## MgZr2Mo in No. 123, (110) facet, 9.6 Å thick film
DFT-LDA results
remark: doubtful: it includes the strain energy of another functional's geometry
surface energy: 1.80 J/m2

## V2CoPt6 in No. 69
r2SCAN meta-GGA results
log moment slope with log volume: 1.70
hydrostatic bulk modulus: 235 GPa

## Cs2PtH4 in No. 136, Cu at the Pt position (CuPt), 1-in-4 replacement
r2SCAN meta-GGA results
lattice constant a: 6.161 Å
lattice constant c: 8.815 Å
mean distance from the doped site to its 4 nearest neighbours: 1.615 Å
change in volume per atom: -0.678 %

## CaBi2B4O10 in P-1
r2SCAN meta-GGA results
calculated band gap: 4.10 eV

## C4H9NO3 in No. 19
r2SCAN+rVV10 results
nearest neighbours (H–O): 0.98 Å
nearest neighbours (H–N): 1.04 Å
nearest neighbours (C–H): 1.09 Å
nearest neighbours (C–O): 1.24 Å

## FeAsTe in P21
r2SCAN meta-GGA results
electron effective mass: 2.90 m_e

## RbCd3Cl7 in C2/m
r2SCAN+rVV10 results
energy above hull: 56 meV/atom
cohesive energy: 2.83 eV/atom
density: 4.07 g/cm³

## CuSiO3 in No. 2
r2SCAN+U+rVV10 results
volume: 11.0 Å³/atom
observed: CuSiO3 (R-3): volume = 15.50 Å³/atom (diffraction)